Compound, Space group, System, lab value, Theory, Result
Sn2Te3, R-3m, +3% biaxial strain in the (0001) plane, -, LDA, "density of states within about 0.2 eV of the Fermi level 0.431 states/eV per atom; mean in-plane stress, positive in tension 1.108 GPa"
Sc2SbBi, P63/mmc, +0.5% biaxial strain in the (0001) plane, -, r2SCAN, "density of states within about 0.2 eV of the Fermi level 0.185 states/eV per atom; energy relative to the unstrained cell 0.428 meV/atom; mean in-plane stress, positive in tension 0.525 GPa"
PbSnCdSe3, I4mm, -, -, HSEsol, density of states within about 0.2 eV of the Fermi level 0.042 states/eV per atom
Mn6BSi2, P-62m, spins ferromagnetic, -, SCAN, density of states within about 0.2 eV of the Fermi level 0.460 states/eV per atom; spin polarisation near the Fermi level -6.77 %; largest spin moment on one atom 3.077 μB
AlRh4Mg3, P4/mmm, -, -, HSE06, density of states within about 0.2 eV of the Fermi level 0.303 states/eV per atom
Ti2HfRh3, P4/mmm, -, -, vdW-DF3-opt1, density of states within about 0.2 eV of the Fermi level 0.953 states/eV per atom
AlGaAu2Sr, I-4m2, keeping the SrPt2GaAl lattice, -, HSE06, density of states within about 0.2 eV of the Fermi level 0.422 states/eV per atom
Rh4AuCd3, P4/mmm, on the lattice of Rh4AuIn3, -, r2SCAN, density of states within about 0.2 eV of the Fermi level 1.226 states/eV per atom
(11-20)-oriented NbTiCAs surface, P-6m2, slab thickness = 4.9 Å, -, optB88-vdW, density of states within about 0.2 eV of the Fermi level 0.414 states/eV per atom
hexagonal TaB2, -, -, -, r2SCAN+rVV10, density of states within about 0.2 eV of the Fermi level 0.321 states/eV per atom; mean Fermi velocity 9.129 10⁵ m/s
Ta5Te2, I4/mmm, -, -, rev-vdW-DF2, density of states within about 0.2 eV of the Fermi level 0.720 states/eV per atom
D019 Fe3Ga, P63/mmc, -1% biaxial strain in the (0001) plane, unstrained Fe3Ga (Fm-3m): ordered moment 2.5 μB (for Fe), PBEsol, "density of states within about 0.2 eV of the Fermi level 0.796 states/eV per atom; spin polarisation near the Fermi level 14.80 %; largest spin moment on one atom 2.116 μB; energy relative to the unstrained cell 3.093 meV/atom; mean in-plane stress, positive in tension -3.983 GPa"
PdV5, P4/mmm, -, -, OFR2, density of states within about 0.2 eV of the Fermi level 1.080 states/eV per atom
Cu6Sn, R-3m, -, -, AM05, density of states within about 0.2 eV of the Fermi level 0.290 states/eV per atom
AlZr2Ag, P4/mmm, keeping the MgZr2Al lattice, -, HSE06, density of states within about 0.2 eV of the Fermi level 0.747 states/eV per atom; mean Fermi velocity 5.226 10⁵ m/s
Ti3Sn, Pmmn, on the lattice of Ti3Al, -, LDA, density of states within about 0.2 eV of the Fermi level 1.009 states/eV per atom
Sn2ZnNiU2, P-6m2, -, -, r2SCAN, density of states within about 0.2 eV of the Fermi level 0.818 states/eV per atom; spin polarisation near the Fermi level 38.30 %; largest spin moment on one atom 2.838 μB
CuSc3O, Cmcm, +1% [100] uniaxial strain, -, WC, density of states within about 0.2 eV of the Fermi level 0.882 states/eV per atom
Al5Ni2Co2Rh, P4/mmm, -, -, PBEsol+SOC, "density of states within about 0.2 eV of the Fermi level 0.493 states/eV per atom; largest spin moment on one atom 0.130 μB; largest orbital moment on one atom, in size 0.005 μB"
Cu3AuLi2, P4/mmm, keeping the Pd2AuCu3 lattice, -, SCAN, density of states within about 0.2 eV of the Fermi level 0.297 states/eV per atom
Nb2Pd, P4/nmm, at 2 GPa, -, MS-B86bl, density of states within about 0.2 eV of the Fermi level 0.800 states/eV per atom
PtSnTaS6, Cm, -, -, HISS, density of states within about 0.2 eV of the Fermi level 0.286 states/eV per atom
In5RhSc, P4/mmm, +0.5% [100] uniaxial strain, -, v2-sregTM, density of states within about 0.2 eV of the Fermi level 0.326 states/eV per atom
PdMoNb, P4/nmm, -1% biaxial strain parallel to (001), -, LDA, density of states within about 0.2 eV of the Fermi level 0.677 states/eV per atom